Simulation summary

DFT-r2SCAN run on orthorhombic Nd₂TiO₅ finished: static ε_r = 17.0
HSEsol run on ordered ReGa₀.₅Al₀.₅Si in P4mm finished: static ε_r = 37.4
DFT-PBEsol run on magnesium selenide (MgSe) in Cmc2₁ finished: static ε_r = 7.3
DFT-PBEsol run on K₂HfH₆ in P6̄2m, (0001) in-plane biaxial strain of +1% finished: static ε_r = 7.3
DFT-PBEsol run on Cd4Bi6O13 in Amm2 finished: static ε_r = 29.6
DFT-PBEsol run on CaO in Pm-3m finished: static ε_r = 67.2 [experiment: CaO (Fm-3m): static permittivity 11.1 (infrared dielectric response)]
r2SCAN+D3(BJ) run on LaOH in F4̄3m finished: static ε_r = 16.9
r2SCAN and r2SCAN+rVV10 run on CdInBr3 in Pnma finished: static ε_r = 23.6
DFT-r2SCAN run on Cs₅H₃F₂ in C2/m finished: static ε_r = 8.7
DFT-r2SCAN run on ErScS₃ in Pnma finished: static ε_r = 20.1
DFT-r2SCAN run on AgAlO2 in Pna21, -2.4% biaxial strain in the (001) plane finished: static ε_r = 8.6
r2SCAN and HSE06 run on La₁₅GdO₂₄ in C2 finished: static ε_r = 16.9